{"compound": "Co15GaB16", "space_group": "Cm", "system": "dilute Ga solute", "method": "r2SCAN", "dopant heat of solution ΔH_sol [eV]": 2.01, "enthalpy of solution of the dopant at saturation [eV]": 2.07, "change in supercell volume induced by a single dopant atom [Å^3]": 4.8}
{"compound": "BaYZn3GaO7", "space_group": "P63mc", "method": "r2SCAN", "Ba 5p orbital occupancy per atom": 5.9, "occupied Ba 5p band center relative to the valence band maximum [eV]": -11.57, "Y 4d orbital occupancy per atom": 1.2, "occupied Y 4d band center relative to the valence band maximum [eV]": -2.75, "Zn 3d orbital occupancy per atom": 9.9, "occupied Zn 3d band center relative to the valence band maximum [eV]": -4.35}
{"compound": "W3Ta on amorphous SiO2", "method": "r2SCAN with HSE06 band edges", "remark": "a learned potential made the glass; doubtful", "barrier height ΦBp [eV]": 5.069}
{"compound": "CaLaAsTe", "space_group": "R3m", "method": "PBEsol", "lowest Γ-point phonon frequency excluding acoustic modes (imaginary reported as negative) [cm^-1]": 94.10}
{"compound": "HfPd7As2", "space_group": "I4/mmm", "method": "r2SCAN", "average net Bader charge per Hf atom [e]": 1.88, "average net Bader charge per Pd atom [e]": -0.29, "average net Bader charge per As atom [e]": 0.08}
{"compound": "BaLaAuSe3", "space_group": "P21/m", "method": "r2SCAN+rVV10", "average volume of barium atoms by Bader partitioning [Å^3]": 27.3, "average volume of lanthanum atoms by Bader partitioning [Å^3]": 21.5, "average volume of gold atoms by Bader partitioning [Å^3]": 23.3, "average volume of selenium atoms by Bader partitioning [Å^3]": 34.9}
{"compound": "GdIrGe2", "space_group": "Immm", "method": "r2SCAN", "magnetic moment [μB/atom]": 0.0}
{"compound": "CaNi5In", "space_group": "R-3m", "method": "r2SCAN", "calculated VBM–CBM gap [eV]": 0.0}
{"compound": "Ba2TiSnO6", "space_group": "P4/mmm", "system": "P4/mmm order with 67% unlike pairs", "method": "PBEsol", "atomic volume [Å³ per atom]": 13}
{"compound": "Sc2SnS", "space_group": "R3m", "method": "r2SCAN", "spectral extent of optical hyperbolicity [eV]": 0.00, "mean imaginary part of the interband dielectric function from 800 to 2500 nm": 24}
{"compound": "Ti2GeSi2", "space_group": "Immm", "method": "LDA", "near-Fermi-level density of states (DOS, window half-width ≈ 0.2 eV) [states/eV per atom]": 0.306}
{"compound": "Ti4PdCu", "space_group": "I422", "method": "optB88-vdW", "remark": "doubtful: it includes the strain energy of another functional's geometry", "enthalpy of formation [eV atom⁻¹]": -0.2}
{"compound": "C13H7F4N", "space_group": "Pc", "method": "r2SCAN+rVV10", "electric field gradient (EFG) Vzz at nitrogen nuclei [×10²¹ V/m²]": -9.61, "EFG asymmetry (N)": 0.12, "N NQCC (absolute value) [MHz]": 4.75, "highest nuclear quadrupole resonance frequency of nitrogen [MHz]": 3.71}
{"compound": "copper(111) on a zircon-structured hafnium silicate (101) substrate", "method": "r2SCAN+rVV10 with HSE06 band edges", "barrier height ΦBn [eV]": 3.78}
{"compound": "(101)-oriented Fe5Pt surface", "space_group": "Cmmm", "method": "r2SCAN", "work function φ [eV]": 4.0}
{"compound": "melt-quenched amorphous Si0.94Ca0.06Ox", "method": "r2SCAN+rVV10", "remark": "a learned potential made the glass", "average Born effective charge of Ca [e]": 2.31, "average Born effective charge of O [e]": -1.62, "average Born effective charge of Si [e]": 3.20}
{"compound": "Hf2ZrS2Se4", "space_group": "P3m1", "method": "rSCAN", "orientationally averaged effective hole mass (harmonic average) [m0]": 0.290}
{"compound": "NaAgIn2S4", "space_group": "I-4", "method": "PBEsol+D3", "remark": "without LO-TO splitting", "highest optical phonon frequency at Γ [cm^-1]": 328}
{"compound": "(11-20)-oriented ScVB4 surface", "space_group": "P6/mmm", "system": "7.6 Å thick film", "method": "r2SCAN", "work function φ [eV]": 4.6}
{"compound": "Ag2HgSnSeS3", "space_group": "Cm", "method": "r2SCAN+rVV10", "enthalpy of formation [eV atom⁻¹]": -0.3}
{"compound": "La2MgIr2", "space_group": "C2/c", "method": "r2SCAN", "Mg NQCC (absolute value) [MHz]": 13.2, "highest nuclear quadrupole resonance frequency of magnesium [MHz]": 3.87}
{"compound": "HfZrN2", "space_group": "P-3m1", "method": "r2SCAN", "near-Fermi-level density of states (DOS, window half-width ≈ 0.2 eV) [states/eV per atom]": 0.263}
{"compound": "La6Si2ON", "space_group": "Fm-3m", "method": "r2SCAN", "R(450 nm) [%]": 43, "R(550 nm) [%]": 50, "R(633 nm) [%]": 47, "R(650 nm) [%]": 47}
{"compound": "KZn2Sb2", "space_group": "I4/mmm", "method": "r2SCAN", "atomic volume [Å³ per atom]": 28}
{"compound": "SrAu3Ge", "space_group": "I4mm", "method": "r2SCAN", "product of resistivity and electron mean free path along the least favourable axis [×10⁻¹⁶ Ω m²]": 17.3}
{"compound": "Cs2Sr2BiAs", "space_group": "P4mm", "method": "r2SCAN+rVV10", "valence-band separation Ev1 − Ev2 [eV]": 0.00}
{"compound": "In3Ga2As5", "space_group": "R3m", "system": "+3% (0001) biaxial strain, out-of-plane dimension fixed", "method": "PBEsol", "remark": "without LO-TO splitting", "highest optical phonon frequency at Γ [cm^-1]": 238, "experiment": "unstrained In0.6Ga0.4As (alloy, F-43m): highest zone-centre phonon = 255 cm⁻¹ (far-infrared reflectivity)"}
{"compound": "sinoite (disilicon dinitride oxide)", "system": "hydrogen atom occupying an oxygen lattice site, 1 in every 12 substituted", "method": "r2SCAN", "substitutional energy [eV]": 7.0}
{"compound": "Cr2OSe", "space_group": "P21/m", "method": "r2SCAN", "calculated direct-gap volume deformation potential aV [eV]": 3.70, "logarithmic derivative of the magnetic moment with respect to volume": 0.26, "inverse volume compressibility [GPa]": 82.4}
{"compound": "C19H12ClF3O3", "space_group": "P-1", "method": "r2SCAN+rVV10", "atomic volume [Å³ per atom]": 10}
{"compound": "melt-quenched amorphous O-Ti (33.3 at.% Ti, balance O)", "system": "magnesium atom occupying a titanium site", "method": "HSE06", "remark": "this method failed its lab check; a learned potential made the glass", "standard deviation of the (0/-1) trap level above EV among sites [eV]": 0.24, "standard deviation of the (-1/-2) trap level above EV among sites [eV]": 0.08, "standard deviation of the (0/-2) trap level above EV among sites [eV]": 0.12}
{"compound": "melt-quenched amorphous La0.65Ti0.27Hf0.08O1.68", "method": "r2SCAN with HSE06's shift", "remark": "a learned potential made the glass", "calculated E_Tauc [eV]": 4.75, "index of refraction at 633 nm": 2.106}